Calculated properties

When c-BN (110) with a hexagonal hafnium (10-10) overlayer is calculated with r2SCAN+rVV10, the minimum interfacial distance is 2.10 Å and the dipole potential step across the interface is -1.10 eV.
We ran r2SCAN+rVV10 on C<sub>5</sub>H<sub>6</sub>BrNO<sub>4</sub>S (P2<sub>1</sub>/c) and found that its magnitude of the S quadrupole coupling constant is 2.26 MHz, its S NQR frequency ν<sub>NQR</sub> (highest line) is 1.16 MHz, its principal component of the electric field gradient at the bromine site is 80.0 ×10²¹ V/m², its electric field gradient asymmetry η at the bromine nucleus is 0.07, its magnitude of the Br quadrupole coupling constant is 597 MHz and its Br NQR frequency ν<sub>NQR</sub> (highest line) is 299 MHz.
We ran r²SCAN on HgTl (Pm-3m) and found that its Re(ε) at 633 nm is -9.7 and its imaginary dielectric function ε<sub>2</sub>(633 nm) is 4.4.
When the (0001) surface of C18H6Ca3O12 (R-3) (ending in Ca over 3 O, from the bulk band edges) is calculated with r2SCAN+rVV10, the surface electron affinity (EA) is 4.18 eV.
When hole transport in olivine-type Ca<sub>2</sub>GeS<sub>4</sub> is calculated with r2SCAN with spin–orbit coupling, the peak relaxation-time-normalized power factor at 300 K is 13 ×10¹⁰ W/(m K² s), the peak relaxation-time-normalized power factor at 600 K is 19 ×10¹⁰ W/(m K² s) and the peak relaxation-time-normalized power factor at 900 K is 20 ×10¹⁰ W/(m K² s).
We ran GGA-PBEsol on HgTe (mercuric telluride) (F-43m) (uniaxial strain ε = -1% along [110]) and found that its cell volume per atom is 34.5 A^3/atom. In the lab, unstrained HgTe (F-43m) shows a volume of 33.70 Å³/atom (diffraction).
We ran GGA-PBEsol on LuCuOS (Cmme) (remark: without LO-TO splitting) and found that its ω<sub>max</sub>(Γ) is 567 cm-1.
When InHf<sub>4</sub>Te<sub>8</sub> (R-3m) is calculated with r2SCAN+rVV10, the bulk modulus K is 21 GPa.
When CoNiZnAl (F-43m) is calculated with r²SCAN, the ⟨q<sub>Bader</sub>⟩(Co) is -0.89 e, the ⟨q<sub>Bader</sub>⟩(Ni) is -1.06 e, the ⟨q<sub>Bader</sub>⟩(Zn) is 0.12 e and the ⟨q<sub>Bader</sub>⟩(Al) is 1.82 e.
We ran GGA-PBEsol on Pt<sub>3</sub>Rh (Pm-3m) and found that its lowest zone-center optical phonon frequency (negative if imaginary) is 132.1 cm-1, its e-ph coupling constant is 0.484 and its electron mean free path at 300 K is 5.161 nm.
We ran r²SCAN on Y<sub>6</sub>Pt<sub>2</sub>Sn (Immm) and found that its optical absorption per unit volume of a small spherical particle in water between 400 and 700 nm is 21 μm²/μm³ and its optical absorption per unit volume of a small spherical particle in water between 700 and 1350 nm is 6.0 μm²/μm³.
When Y<sub>3</sub>Co<sub>2</sub>Cu (P4/mmm) is calculated with r2SCAN with spin–orbit coupling, the μ<sub>orb</sub> of Co (spins ∥ c) is 0.052 Bohr magnetons and the m<sub>orb</sub>(Co) for M ∥ a is 0.053 Bohr magnetons.
We ran r2SCAN+rVV10 with HSE06 band edges on F on Se's site in Ge4SeS3 (P-1) (remark: further charges may be stable) and found that its classical activation energy for non-radiative capture of a hole by the defect with charge -1 is 0.25 eV.
We ran r²SCAN on Li8SiO6 (P63cm) and found that its electron eff. mass (ab plane) is 0.65 mₑ and its m<sub>e</sub>* along c is 0.66 mₑ.
When CdMnCl<sub>4</sub> (R-3m) is calculated with r2SCAN+U+rVV10, the mean combined spin moment of each Mn atom and the polarization it induces is 5 Bohr magnetons.
When SrIr<sub>2</sub>SiAs (I4mm) is calculated with r²SCAN, the shear modulus μ is 70.9 GPa, the modulus of elasticity is 170 GPa, the negative ratio of transverse to axial strain is 0.20, the density is 10.3 g/cm3, the inverse volume compressibility is 75.6 GPa and the universal anisotropy is 1.6.
We ran r2SCAN+rVV10 on wurtzite-derived cadmium tin nitride and found that its formation energy is 0.05 eV per atom.
When AgNiI<sub>4</sub> (C2) is calculated with GGA-PBEsol, the formation energy is -0.25 eV per atom.
We ran r²SCAN on Tb<sub>5</sub>Ge<sub>3</sub>C (P6<sub>3</sub>/mcm) and found that its formation energy is -0.86 eV per atom.
We ran r²SCAN on MgAu<sub>5</sub> (C2/m) and found that its average QTAIM atomic volume of Mg is 5.7 Å3 and its average QTAIM atomic volume of Au is 19.8 Å3.
We ran r²SCAN on La<sub>3</sub>Pt<sub>2</sub> (R-3) and found that its bulk modulus K is 64 GPa.
When the (100) face of YCo<sub>2</sub>Ge<sub>2</sub> (P4/nmm) (6.0 Å thick) is calculated with HSE, the DOS within ~0.2 eV of E<sub>F</sub> is 0.312 states/eV per atom.
We ran HSE on In<sub>4</sub>Ga<sub>2</sub>NPSb<sub>4</sub> (Pmm2) and found that its cell volume per atom is 27.4 A^3/atom.
When HfNi6Sn (P4/mmm) is calculated with r²SCAN (remark: doubtful: the average over energy may be far from the value at the Fermi level itself, and can even change the other way), the DOS within ~0.4 eV of E<sub>F</sub> is 0.563 states/eV per atom.